| formula | symmetry | system | lab value | functional | remark | result |
|---|---|---|---|---|---|---|
| Ag1 B1 C4 N4 | P-43m, #215 | - | - | r²SCAN | - | powder d 4.65 pm/V; largest d with pump and harmonic polarised alike 6.36 pm/V; refractive index 1.561; Miller ratio 1.572 pm/V |
| Ga2 Mg1 Ni3 | P6/mmm, #191 | - | - | r²SCAN | - | nearest neighbours (Ni–Ga) 2.42 Å; nearest neighbours (Mg–Ni) 2.53 Å |
| LaScO3/LaInO3 heterojunction, coherently strained to (001)-oriented LaScO3 | - | - | - | a dielectric-dependent hybrid+SOC | this method failed a lab check: barrier for electrons | electron barrier from the first layer into the second -1.093 eV |
| O8 Pd4 Sr1 | R-3m, #166 | - | - | r²SCAN | - | mean Bader basin volume (Sr) 19.2 Å³; mean Bader basin volume (Pd) 12.4 Å³; mean Bader basin volume (O) 13.8 Å³ |
| Al1 B4 V1 | P6/mmm, #191 | - | - | r²SCAN | - | field gradient Vzz (V) -0.87 ×10²¹ V/m²; field gradient's asymmetry (V) 0.54; quadrupole coupling size (V) 1.09 MHz; highest NQR line (V) 0.227 MHz; field gradient Vzz (Al) 0.85 ×10²¹ V/m²; field gradient's asymmetry (Al) 0.03 |
| Cl1 Li1 Mg1 Se1 | R3m, #160 | - | - | PET-OMAD-S (machine-learned potential) | - | energy of formation -1.48 eV/atom |
| Cu1 La1 P2 | P4/nmm, #129 | - | - | r²SCAN | - | states at the Fermi level 0.25 per eV per atom |
| GdRh5 | P6/mmm | - | volume 16.60 Å³/atom (diffraction) | r²SCAN | - | volume 16.7 Å³/atom |
| Cd1 Hg1 Mg2 Te6 Zn2 | P2, #3 | ε_biax = +2.4% in the (001) plane, all other strains zero | - | HSE | - | calculated smallest direct gap 1.127 eV; energy relative to the unstrained cell 11.07 meV/atom; mean in-plane stress, positive in tension 2.402 GPa |
| Ca1 Mn1 Sn1 | P4/nmm, #129 | - | - | r2SCAN shifted to the HSE06 gap | - | calculated onset above band gap 0.09 eV; onset of direct absorption at 10 per μm 1.23 eV; direct absorption at 589 nm 47 per μm; efficiency of an ideal solar cell 0.5 μm thick by direct absorption 13.0 % |
| rutile SnO2 | P42/mnm | In on Sn's site next to N on O's site | - | PBE0 | - | transition level above valence band (+3/-1) 1.85 eV |
| Np1 O6 Rb2 Tb1 | Fm-3m, #225 | - | - | r²SCAN | 4f levels left out | energy above hull 22 meV/atom; density 6.88 g/cm³ |
| Ir1 Li1 O6 Ra3 | C2/c, #15 | - | - | r²SCAN | - | hole mass (at 17° from [101]) 11 m_e; hole mass (at 2° from [10−1]) 24 m_e; hole mass (along b) 27 m_e |
| Ba7BiS5 | Cmcm | - | - | r2SCAN+rVV10 | - | electrons outside the atoms per formula unit 0.14 |
| B2 Hf1 Mn2 | I4/mmm, #139 | - | - | r²SCAN | metallic, and in good metals electrons carry most of the heat | bulk over shear modulus 1.31; longitudinal sound speed 6.25 km/s; transverse sound speed 3.84 km/s; mean sound speed 4.24 km/s; Debye temperature 570 K; minimum lattice thermal conductivity 1.6 W/(m K) |
| Au1 Ba2 Pt1 | Amm2, #38 | - | - | r²SCAN | - | nearest neighbours (Pt–Au) 3.00 Å; nearest neighbours (Ba–Pt) 3.33 Å; nearest neighbours (Ba–Au) 3.34 Å |
| Au1 I4 Tl1 | C2/m, #12 | pressure: 0.5 GPa | - | LDA | - | calculated smallest direct gap 0.373 eV |
| K3As(0001)/InGaP2(100) [zincblende (110)] interface | - | - | - | r2SCAN+rVV10 with HSE06 band edges | - | valence offset (film less substrate) 0.75 eV; conduction offset (film less substrate) -0.31 eV |
| Cu1 P1 Pt1 S2 | Cmc21, #36 | hole transport | - | HSE06+SOC | - | Seebeck coefficient at 300 K (doping 1e+18 per cm³) 411 μV/K; Seebeck coefficient at 300 K (doping 1e+19 per cm³) 219 μV/K; Seebeck coefficient at 300 K (doping 1e+20 per cm³) 68 μV/K; Seebeck coefficient at 300 K (doping 1e+21 per cm³) 16 μV/K |
| As1 Cu1 Te1 | C2/m, #12 | - | - | r²SCAN | - | states at the Fermi level per eV per atom of its element (Cu 3d) 0.12; states at the Fermi level per eV per atom of its element (As 4s) 0.024; states at the Fermi level per eV per atom of its element (As 4p) 0.33; states at the Fermi level per eV per atom of its element (Te 5s) 0.011; states at the Fermi level per eV per atom of its element (Te 5p) 0.50 |
| YSc2S3 | Immm | - | - | r²SCAN | - | absorption of a small sphere in water (400 to 700 nm) 59 μm²/μm³; absorption of a small sphere in water (700 to 1350 nm) 3.6 μm²/μm³ |
| Ni8 Ru1(110) surface | I4/mmm, #139 | - | - | r²SCAN | - | work function 4.76 eV |
| InP/GaP0.25Sb0.75 on InP(001) | - | - | - | HSE06+SOC | - | electron barrier from the first layer into the second 0.433 eV; hole barrier from the first layer into the second -0.959 eV; calculated first layer's gap 1.384 eV; calculated second layer's gap 0.858 eV |
| Ti5Al2C3(0001)/Ga2AsP(100) [zincblende (110)] | - | - | - | r2SCAN+rVV10 with HSE06 band edges | this method failed a lab check: a barrier's change between two metals on one substrate | electron barrier 0.81 eV; hole barrier 0.95 eV |
| Ca2 Co1 O2 S2 Zn1 | P3m1, #156 | - | - | r²SCAN | - | largest spin moment on one atom 2.469 μB; median energy of the optical transitions 6.774 eV |
| Ba4 Se6 Zr1 | R-3c, #167 | - | - | r2SCAN and r2SCAN+rVV10 | - | electronic permittivity 6.19; ionic permittivity 10.8; refractive index 2.49; birefringence 0.003; reflectance below the gap 0.182; electronic polarisability 52.6 Å³ per formula unit |
| Ba1 Br6 Hg1 | P2/m, #10 | - | - | r2SCAN+rVV10 | - | calculated least direct gap 2.17 eV; calculated band gap with spin-orbit coupling 1.86 eV |
| Cl4 H1 In1 | C2/c, #15 | - | - | r2SCAN+rVV10 | - | energy of formation -1.13 eV/atom |
| Ti2TeSe3 | Pm | - | - | r2SCAN+rVV10 | - | resistivity times mean free path along worst axis 244 ×10⁻¹⁶ Ω m² |
| spinel MnFe2O4(100) surface | Fd-3m, #227 | outermost layer half a layer of Mn, subsurface 2 O, from the bulk band edges | - | HSE | - | surface ionization energy 5.44 eV |
| Nb(111) on a SrF2(110) substrate, coincidence cell 4 | - | - | - | r2SCAN+rVV10 | - | shortest distance across 2.21 Å; interface dipole 2.36 eV |
| Cs2K2Zn4Sb3P | Cm | +2.4% uniaxial strain along [001] | - | r²SCAN | - | volume 32.4 Å³/atom |